Computed values

We ran r²SCAN + spin-orbit coupling on ScF3 [P6/mmm] and found that its valence-band spin splitting is 0.00 meV, its spin-splitting coefficient αVB is 0.00 eV Å, its energy separation of the spin-split conduction bands is 0.00 meV and its k-linear conduction-band spin-splitting coefficient is 0.00 eV Å.
When ordered W0.4Mo0.6 [#69] is calculated with PBEsol (remark: doubtful: it relaxed to a cell whose proportions differ from the given one's by over 8%), the DOS within ~0.4 eV of EF is 0.566 states/eV per atom.
As measured, C6H20Br2N2O2 (P-1) has a volume of 9.42 Å³/atom (293 K, diffraction). We ran r²SCAN+rVV10 on C6H20Br2N2O2 [#2] and found that its volume is 8.8 Å3/atom.
When As1 S6 Sb3 [#26] is calculated with r²SCAN + spin-orbit coupling (remark: The undoped crystal's own electrons and holes change the coefficient by 10 μV/K or more up to 10¹⁸ per cm³ at 900 K, and the second set's often at heavier doping and lower temperature too. Those values hang on the gap, and on giving electrons and holes the same relaxation time. r2SCAN usually makes a gap too narrow. HSE06 gives these bands a gap of 1.42 eV), the intrinsic charge-carrier density (ni, 600 K) is 6.3e+15 per cm³ and the intrinsic charge-carrier density (ni, 900 K) is 3.4e+17 per cm³.
When K3Ce2ThS6 [C2/m] is calculated with HSE06, the calculated E_gap is 0.00 eV.
When C1 Ga1 La2 Ni1 [#123] is calculated with PBEsol, the in-plane ρλ product is 21.41 10⁻¹⁶ Ω m², the bulk resistivity × MFP, c direction is 9.919 10⁻¹⁶ Ω m², the polycrystalline Poisson's ratio ν (Hill average) is 0.315, the longitudinal wave speed cL in a polycrystal is 4.537 km/s, the shear sound speed (polycrystalline) is 2.356 km/s and the Debye temperature derived from elastic moduli is 286.6 K.
We ran r2SCAN on FePtPd2Ni12 [Pmm2] and found that its DOS within ~0.4 eV of EF is 1.150 states/eV per atom, its spin polarisation in the vicinity of the Fermi level is -74.62 % and its largest on-site spin moment is 3.232 μ_B.
We ran HSE06 on Bi1 Eu1 O9 W2 [#62] and found that its net spin moment is 0.46 μB per atom.
When glassy Si0.67P0.28K0.05O2.06 is calculated with r²SCAN+rVV10 (remark: a learned potential made the glass; the cells have voids), the high-frequency relative permittivity (ε∞) is 2.21 and the static permittivity εs is 4.55.
When Sn4Sb2AsSe [Fmm2] is calculated with r²SCAN+rVV10, the DOS at the Fermi level (SOC included) is 0.30 per eV per atom.
We ran HSE12s on C1 Si1 Ti1 V1 [#164] (remark: without LO-TO splitting) and found that its highest Γ-point phonon frequency is 702 cm⁻¹.
We ran rSCAN on B3 K1 S5 [#1] (remark: doubtful: it includes the strain energy of another functional's geometry) and found that its formation energy from the elements is -0.76 eV/atom.
When K3Tl2CaO6 [C2/m] is calculated with r2SCAN, the local magnetic moment on Tl is 0.03 μ_B.
When Ag1 As1 Pb1 Te3 [#11] is calculated with r²SCAN+rVV10, the E_hull is 44 meV per atom, the E_coh is 2.95 eV/atom, the D_calc is 7.46 g/cc and the spin-orbit-corrected formation energy per atom is -0.114 eV/atom.
When Ag2 Cl6 Ra1 [#71] is calculated with PET-MAD-S 1.6 (machine-learned potential), the bulk modulus B is 34 GPa.
We ran HSE06 on a randomly mixed alloy of InSb0.511As0.489 [#216] and found that its calculated energy gap including spin-orbit interaction is 0.06 eV and its calculated bandgap bowing coefficient b is 0.67 eV.
When Ag5 Au6 Ge1 [#71] is calculated with r2SCAN, the calculated E_gap is 0.00 eV.
When H in an interstitial position in As1 Cu1 Mg1 [#129] (in the growth that favours it most) is calculated with r²SCAN with HSE06 band edges, the E_form at the VBM (q = +1) is 2.15 eV, the E_form at the VBM (q = 0) is 2.09 eV and the E_form at the VBM (q = -1) is 2.10 eV.
When Co1 La2 Ni1 Si4 [#38] is calculated with r2SCAN (remark: metallic, and in good metals electrons carry most of the heat), the B/G is 1.67, the longitudinal elastic wave velocity (vl) is 5.82 km/s, the transverse sound velocity is 3.36 km/s, the average sound velocity is 3.73 km/s, the ΘD is 424 K and the minimal lattice thermal conductivity (k_min) is 1.0 W/(m K).
We ran r2SCAN on Ru2 Sc1 [#194] and found that its electronic density of states at the Fermi level N(EF) is 1.01 per eV per atom.
When Te on As's site next to a vacancy of In in CuAu-I ordered InGaAs2 [P-4m2] (an ordered alloy) is calculated with HSE06 (remark: shallow levels aren't counted), the highest stable q is 0 e and the lowest stable charge state is -2 e.
When Nb2Te4O13 [Pc] is calculated with r2SCAN, the bulk modulus B is 45 GPa.
When Ag1 Sc1 Se1 Sr1 Te2 [#63] is calculated with r²SCAN + spin-orbit coupling, the valence-band spin splitting is 0.00 meV, the spin-splitting coefficient αVB is 0.00 eV Å, the energy separation of the spin-split conduction bands is 0.00 meV and the k-linear conduction-band spin-splitting coefficient is 0.00 eV Å.
When an O–Hf defect pair (O_N–Hf_Al) in w-AlN is calculated with HSE06, the spin magnetic moment in the +2 charge state is 0 μ_B, the spin magnetic moment in the +1 charge state is 1 μ_B, the spin magnetic moment in the 0 charge state is 0 μ_B, the spin magnetic moment in the -1 charge state is 1 μ_B and the spin magnetic moment in the -2 charge state is 0 μ_B.